DFT results

Formula  Symmetry  measured  Method  Result
Ir₃Mg₁₃  R3̄c, #167  -  DFT-r2SCAN  bare conduction-electron plasma energy Ep 3.13 eV; energy of the lowest plasmon mode 13.02 eV; LSPR quality factor −ε′/ε″ (λ = 633 nm) 0.08; solar-weighted absorptance of an optically thick sample 36 %; daylight transmission at 10 nm thickness 29 %; hyperbolic bandwidth 0.00 eV
CsCr5Se8  C2/m  -  DFT-HSE06  calculated bandgap 0.90 eV
titanium trichloride  C2/c, #15  -  r2SCAN+U+rVV10  distance between the nearest titanium and chlorine atoms 2.38 Å
Ga₂(HPO₃)₃·4H₂O  P2₁, #4  -  DFT-r2SCAN  conduction-band effective mass 1.20 m0
L21 GaVCo₂  -  saturation moment per atom = 0.48 μB  DFT-r2SCAN  net magnetization 0.50 Bohr magnetons per atom
Cr₄MnCuS₈  F4̄3m, #216  -  DFT-r2SCAN  average frequency weighted by the Cu partial VDOS 134 1/cm; average frequency weighted by the Mn partial VDOS 186 1/cm; average frequency weighted by the Cr partial VDOS 221 1/cm; average frequency weighted by the S partial VDOS 266 1/cm
AgCu₂Mg₂Sc₅  P4/mbm, #127  -  DFT-r2SCAN  free-carrier plasma frequency 3.03 eV; rms Fermi velocity ⟨v_F²⟩^(1/2) 2.81 ×10⁵ m/s; resistivity–mean free path product (ρλ) 16.8 ×10⁻¹⁶ Ω m²; lowest plasma frequency ωp 2.36 eV; largest principal value of ωp 4.05 eV; resistivity × MFP along the best axis 10.3 ×10⁻¹⁶ Ω m²
Sr3Ge2B6O16  P-1  -  GW (G0W0 from r2SCAN)  calculated lowest direct bandgap 8.15 eV; quasiparticle residue at the top of the valence band 0.81; QP renormalization factor Z_CBM 0.86; calculated band-gap energy (incl. SOC) 8.05 eV; calculated lowest direct energy gap with spin–orbit effects 8.15 eV